At the PBEsol level, Ca2Pd3Zn (space group R-3m) shows an elastic modulus C33 of 166.3 GPa, an elastic modulus C44 of 28.94 GPa, a directionally averaged bare plasma frequency of 4.256 eV, a basal-plane Drude plasma energy ħω_p of 3.806 eV, a free-carrier plasma energy in the c direction of 5.036 eV and a direction-averaged ρλ of 18.02 10⁻¹⁶ Ω m².
At the rVV10 level, Hf2TaSe6 (space group R-3) shows an elastic modulus C33 of 48.28 GPa, an elastic modulus C44 of 12.93 GPa and a Poisson's ratio (Voigt–Reuss–Hill average) of 0.234.
According to HSE06+D3(BJ), W5Se2 (space group I4/mmm, #139) has an elastic modulus C33 of 183.6 GPa, an elastic modulus C44 of 5.47 GPa and a Poisson's ratio (Voigt–Reuss–Hill average) of 0.361.
According to PBEsol, Hg3Pt2Sr (space group P6/mmm, #191) has an elastic modulus C33 of 188.8 GPa, an elastic modulus C44 of 36.73 GPa, a Poisson's ratio (Voigt–Reuss–Hill average) of 0.369, a polycrystalline P-wave velocity of 3.094 km s⁻¹, a polycrystalline transverse sound velocity of 1.411 km s⁻¹ and a Debye temperature from elastic constants of 169.0 K.
According to BEEF-vdW, θ-CuAl2 (space group I4/mcm) has an elastic modulus C33 of 186 GPa, an elastic modulus C44 of 22.7 GPa and an elastic modulus C66 of 43.0 GPa.
At the PBEsol level, LiTiHf (space group P4/nmm, #129) shows an elastic modulus C33 of 28.83 GPa, an elastic modulus C44 of 27.34 GPa, a Poisson's ratio (Voigt–Reuss–Hill average) of 0.260, a polycrystalline P-wave velocity of 3.139 km s⁻¹, a polycrystalline transverse sound velocity of 1.787 km s⁻¹ and a Debye temperature from elastic constants of 222.0 K.
According to PBEsol, CoLaAs (space group I4_1md, #109) has an elastic modulus C33 of 180.7 GPa, an elastic modulus C44 of 36.07 GPa, a Poisson's ratio (Voigt–Reuss–Hill average) of 0.339, a polycrystalline P-wave velocity of 4.659 km s⁻¹, a polycrystalline transverse sound velocity of 2.301 km s⁻¹ and a Debye temperature from elastic constants of 285.1 K.
At the PBEsol level, ZrTaV2Ge2 (space group P4mm) shows an elastic modulus C33 of 351.9 GPa, an elastic modulus C44 of 84.95 GPa and a Poisson's ratio (Voigt–Reuss–Hill average) of 0.339.
At the MS2 level, rock-salt MgS shows an elastic modulus C33 of 156 GPa, an elastic modulus C44 of 60.3 GPa and an elastic modulus C66 of 60.3 GPa.
At the PBEsol level, RhMnSrP2 (space group I-4m2, #119) shows an elastic modulus C33 of 82.38 GPa, an elastic modulus C44 of 48.41 GPa, a Poisson's ratio (Voigt–Reuss–Hill average) of 0.241, a polycrystalline P-wave velocity of 5.268 km s⁻¹, a polycrystalline transverse sound velocity of 3.077 km s⁻¹ and a Debye temperature from elastic constants of 394.7 K.
At the PBEsol level, Al4Ni3Rh (space group P4/mmm, #123) shows an elastic modulus C33 of 226.8 GPa, an elastic modulus C44 of 122.9 GPa, a Poisson's ratio (Voigt–Reuss–Hill average) of 0.327, a polycrystalline P-wave velocity of 6.461 km s⁻¹, a polycrystalline transverse sound velocity of 3.278 km s⁻¹ and a Debye temperature from elastic constants of 476.0 K.
At the MS2 level, KI (space group Fm-3m) shows an elastic modulus C33 of 29.5 GPa, an elastic modulus C44 of 3.9 GPa and an elastic modulus C66 of 3.9 GPa. When it is measured, the C44 is 3.7 GPa (295 K).
According to r2SCAN, CuPt8 (space group I4/mmm, #139) has an elastic modulus C33 of 335.5 GPa, an elastic modulus C44 of 97.69 GPa, a Poisson's ratio (Voigt–Reuss–Hill average) of 0.362, a polycrystalline P-wave velocity of 4.273 km s⁻¹, a polycrystalline transverse sound velocity of 1.986 km s⁻¹ and a Debye temperature from elastic constants of 270.6 K.
According to revPBE, tephroite (Mn2SiO4) has an elastic modulus C33 of 213 GPa, an elastic modulus C44 of 34.9 GPa and an elastic modulus C66 of 17.5 GPa.
At the r2SCAN level, Ru8Ir (space group I4/mmm, #139) shows an elastic modulus C33 of 537.8 GPa, an elastic modulus C44 of 275.4 GPa, a Poisson's ratio (Voigt–Reuss–Hill average) of 0.237, a polycrystalline P-wave velocity of 6.801 km s⁻¹, a polycrystalline transverse sound velocity of 3.992 km s⁻¹ and a Debye temperature from elastic constants of 551.7 K.
At the RPBE level, antifluorite PbMg2 shows an elastic modulus C33 of 55.6 GPa, an elastic modulus C44 of 24.3 GPa and an elastic modulus C66 of 24.3 GPa. In the lab, it shows a C44 of 30.9 GPa.
According to LDA, Sr2Co2O5 (space group Ima2) has an elastic modulus C33 of 228 GPa, an elastic modulus C44 of 46.1 GPa and an elastic modulus C66 of 57.4 GPa.
According to PBEsol, CoMnSrP2 (space group I-4m2, #119) has an elastic modulus C33 of 93.02 GPa, an elastic modulus C44 of 59.14 GPa, a Poisson's ratio (Voigt–Reuss–Hill average) of 0.231, a polycrystalline P-wave velocity of 5.730 km s⁻¹, a polycrystalline transverse sound velocity of 3.390 km s⁻¹ and a Debye temperature from elastic constants of 443.7 K.
At the PBEsol level, KBaAs (space group P-62m) shows an elastic modulus C33 of 53.37 GPa, an elastic modulus C44 of 15.40 GPa, a Poisson's ratio (Voigt–Reuss–Hill average) of 0.277, a polycrystalline P-wave velocity of 3.368 km s⁻¹, a polycrystalline transverse sound velocity of 1.871 km s⁻¹ and a Debye temperature from elastic constants of 191.8 K.
At the PBEsol level, SnCaAg2Cl6 (space group R3, #146) shows an elastic modulus C33 of 43.58 GPa, an elastic modulus C44 of 8.02 GPa, a Poisson's ratio (Voigt–Reuss–Hill average) of 0.423, a polycrystalline P-wave velocity of 3.501 km s⁻¹, a polycrystalline transverse sound velocity of 1.276 km s⁻¹ and a Debye temperature from elastic constants of 146.6 K.
According to PBEsol, HfCuZn (space group P-62m) has an elastic modulus C33 of 163.9 GPa, an elastic modulus C44 of 103.4 GPa, a Poisson's ratio (Voigt–Reuss–Hill average) of 0.316, a polycrystalline P-wave velocity of 4.464 km s⁻¹, a polycrystalline transverse sound velocity of 2.314 km s⁻¹ and a Debye temperature from elastic constants of 310.4 K.
According to HISS, WZn3N4 (space group I-42m, #121) has an elastic modulus C33 of 234.9 GPa, an elastic modulus C44 of 100.2 GPa, a Poisson's ratio (Voigt–Reuss–Hill average) of 0.304, a polycrystalline P-wave velocity of 6.030 km s⁻¹, a polycrystalline transverse sound velocity of 3.198 km s⁻¹ and a Debye temperature from elastic constants of 464.0 K.
At the PBEsol level, Ni3RuV2 (space group P4/mmm, #123) shows an elastic modulus C33 of 360.7 GPa, an elastic modulus C44 of 153.6 GPa, a Poisson's ratio (Voigt–Reuss–Hill average) of 0.307, a polycrystalline P-wave velocity of 6.590 km s⁻¹, a polycrystalline transverse sound velocity of 3.477 km s⁻¹ and a Debye temperature from elastic constants of 510.7 K.
According to rev-vdW-DF2, Cr2Ca3Si3O12 (space group Ia-3d, #230) has an elastic modulus C33 of 291 GPa, an elastic modulus C44 of 79.6 GPa and an elastic modulus C66 of 79.6 GPa. In the lab, Cr2Ca3Si3O12 (Ia-3d) shows a C44 of 84 GPa (uvarovite, garnet, single crystal, 298 K).
At the HSE06 level, zircon-type VGdO4 shows an elastic modulus C33 of 317 GPa, an elastic modulus C44 of 46.9 GPa and an elastic modulus C66 of 15.5 GPa.
At the PBEsol level, RhScH6 (space group R-3m, #166) shows an elastic modulus C33 of 150.0 GPa, an elastic modulus C44 of 32.62 GPa, a Poisson's ratio (Voigt–Reuss–Hill average) of 0.298, a polycrystalline P-wave velocity of 5.798 km s⁻¹, a polycrystalline transverse sound velocity of 3.108 km s⁻¹ and a Debye temperature from elastic constants of 539.3 K.
According to rVV10, Ti2GaN (space group P63/mmc) has an elastic modulus C33 of 273 GPa, an elastic modulus C44 of 117 GPa and an elastic modulus C66 of 108 GPa.
According to MS2, CaGeO3 perovskite (space group Pnma, #62) has an elastic modulus C33 of 330 GPa, an elastic modulus C44 of 128 GPa and an elastic modulus C66 of 143 GPa.
At the HISS level, hcp Au shows an elastic modulus C33 of 215.2 GPa, an elastic modulus C44 of 25.13 GPa, a Poisson's ratio (Voigt–Reuss–Hill average) of 0.402, a polycrystalline P-wave velocity of 3.197 km s⁻¹, a polycrystalline transverse sound velocity of 1.297 km s⁻¹ and a Debye temperature from elastic constants of 168.3 K. As measured, Au (Fm-3m) has a transverse speed of sound of 1.19 km/s (polycrystal) and a Debye temperature of 165 K (low-temperature value). As measured, Au (fcc, Fm-3m) has a Poisson's ratio of 0.42 (as drawn). As measured, Au (phase not stated) has a longitudinal speed of sound of 3.24 km/s (hard drawn, isotropic).
According to PBE0, chalcopyrite ZnGeP2 (space group I-42d, #122) has an elastic modulus C33 of 135 GPa, an elastic modulus C44 of 69.7 GPa and an elastic modulus C66 of 67.9 GPa.
According to HSE06, BeCaAsH (space group P3m1, #156) (lattice fixed to that of CaBePH) has an elastic modulus C33 of 126.0 GPa, an elastic modulus C44 of 65.98 GPa, a Poisson's ratio (Voigt–Reuss–Hill average) of 0.202, a polycrystalline P-wave velocity of 6.805 km s⁻¹, a polycrystalline transverse sound velocity of 4.159 km s⁻¹ and a Debye temperature from elastic constants of 574.1 K.
According to PBEsol, GaSnCu2P4 (space group I-4, #82) has an elastic modulus C33 of 104.3 GPa, an elastic modulus C44 of 23.89 GPa and a Poisson's ratio (Voigt–Reuss–Hill average) of 0.437.